First-principles data

1. AgAl0.125Ga0.875Se2 (space group I-42d, No. 122), random substitutional alloy: r2SCAN alloy mixing energy E_mix 0.3 meV/atom, solid-solution interaction parameter W 0.013 eV per shared site, crystallographic density Dx 5.52 g cm⁻³, departure of the cell volume from Vegard's law (positive if larger) 0.0 %
2. WGe2 (space group I4/mmm, No. 139): r²SCAN + spin-orbit coupling (remark: The undoped crystal's own electrons and holes change the coefficient by 10 μV/K or more up to 10²¹ per cm³ at 300 K, up to 10²¹ at 600 K and up to 10²¹ at 900 K, and the second set's often at heavier doping and lower temperature too. Those values, of which some even have their sign reversed, hang on the overlap, and on giving electrons and holes the same relaxation time. HSE06 gives these bands no gap) σ/τ (undoped, 300 K) 160 ×10¹⁸ per Ω m s, σ/τ (undoped, 600 K) 180 ×10¹⁸ per Ω m s, σ/τ (undoped, 900 K) 200 ×10¹⁸ per Ω m s
3. (110) PdAl2 surface (space group Fm-3m, No. 225), 10.4 Å film: HSE06 density of states N(E) averaged over approximately EF ± 0.2 eV 0.368 states/eV per atom
4. Ba3Al2Ge2 (space group C2/m, No. 12): r2SCAN n(Ge 4p) per atom summed over filled states 3.6, germanium 4p band centre (filled states only, Fermi level at zero) -1.75 eV
5. Ag2Zn(CO3)2 (space group R-3), As on O's site: the study of a defect (r²SCAN, against HSE06's band edges) defect formation energy at mid-gap under the most favorable growth conditions 5.33 eV
6. MgGaAlSe4 (space group I-4, No. 82), conduction-band electrons: HSE06 + spin-orbit coupling 300 K Seebeck coefficient when doped to 1e+18 carriers per cubic centimeter -308 uV/K, 300 K Seebeck coefficient when doped to 1e+19 carriers per cubic centimeter -132 uV/K, 300 K Seebeck coefficient when doped to 1e+20 carriers per cubic centimeter -37 uV/K
7. TiNb2Mo3 (space group Cmmm, No. 65): r2SCAN E_f -0.09 eV atom⁻¹
8. NbMnB4 (space group Immm, No. 71): r2SCAN calculated VBM–CBM gap 0.00 eV
9. ordered MoAs0.5P0.5 (space group Pmm2, No. 25): MACE-MPA-0 (machine-learned potential) E_f -0.42 eV atom⁻¹
10. LiBaSb (space group Pnma, No. 62): r2SCAN total magnetic moment per atom 0.00 Bohr magnetons per atom
11. amorphous B17.4Si14.2P3.9O64.4: r²SCAN+rVV10 (remark: a learned potential made the glass) dens. 2.137 g cm⁻³, Young's modulus E 46.973 GPa, cation coordination number (mean) 3.564, bond length (mean) 1.504 Å, ΔE_form -2.678 eV atom⁻¹
12. Bi2Cu(SeO3)4 (space group P21/c): r2SCAN (remark: without LO-TO splitting) highest Γ-point phonon frequency 825 cm-1
13. Y8Si5C (space group I-4, No. 82), +1.2% biaxial strain in the (001) plane: HSEsol density of states N(E) averaged over approximately EF ± 0.4 eV 0.270 states/eV per atom, energy relative to the unstrained structure 3.907 meV/atom, average in-plane stress (tensile positive) 2.239 GPa
14. Hg2ZnTe3 (space group I4/mmm): PBEsol C33 102.3 GPa, C44 16.97 GPa, Poisson's ratio (Hill) 0.329, longitudinal acoustic velocity (polycrystalline average) 3.152 km/s, polycrystalline transverse sound velocity 1.592 km/s, ΘD (elastic) 180.1 K
15. Ta4AlC2 (space group Cmcm, No. 63): r2SCAN (remark: metallic, and in good metals electrons carry most of the heat) Pugh's ratio B/G 1.97, longitudinal sound velocity 5.49 km/s, transverse wave speed cT 3.02 km/s, vm 3.36 km/s, Debye temperature θD 417 K, minimal lattice thermal conductivity (k_min) 1.1 W/(m·K)
16. Y2Be2FeSi2O10 (space group P21/c, No. 14): r²SCAN+U n(O 2p) per atom summed over filled states 5.1, O 2p-band center vs. VBM (occupied states) -4.18 eV
17. CsPbF3 (space group R3c, No. 161): r2SCAN electron effective mass m* 0.98 m₀
18. Mo4Fe2C (space group Fd-3m, No. 227): r2SCAN saturation magnetization 0.54 T, spin polarization at EF -10 %
19. Sr2PdRhN2 (space group Pmmm): r2SCAN single-crystal elastic constant C11 324 GPa, single-crystal elastic constant C12 55.7 GPa, single-crystal elastic constant C13 42.8 GPa, single-crystal elastic constant C22 244 GPa, single-crystal elastic constant C23 52.1 GPa, single-crystal elastic constant C33 118 GPa
20. C14H30CuN8O2S2 (space group P-1, No. 2): r²SCAN+rVV10 effective mass of electrons along the crystallographic b axis 3.4 m₀, electron effective mass at 24° from the c axis 15 m₀
21. (10-10) Ru2RhAl3 surface (space group P-3m1, No. 164), 7.3 Å film: WC density of states N(E) averaged over approximately EF ± 0.2 eV 0.671 states/eV per atom
22. antifluorite Mg2Si, -3.6% uniaxial strain along [001]: HSE06 calculated minimum vertical band gap 2.533 eV, energy relative to the unstrained structure 10.64 meV/atom, applied uniaxial stress (σ > 0 for tension) -4.513 GPa [expt.: unstrained Mg2Si (Fm-3m): smallest direct gap 2.17 eV (roughly, at 77 K, by reflectivity)]
23. CaYZn4 (space group Immm, No. 71): r2SCAN bulk elastic modulus 61 GPa
24. a-Ga0.8Hf0.2O1.6 on single-layer WSe2: r²SCAN with hybrid band edges (remark: a learned potential made the glass; this method failed its lab check) Ec(Ga0.8Hf0.2O1.6) - Ec(WSe2) -0.047 eV, Ev(WSe2) - Ev(Ga0.8Hf0.2O1.6) 3.36 eV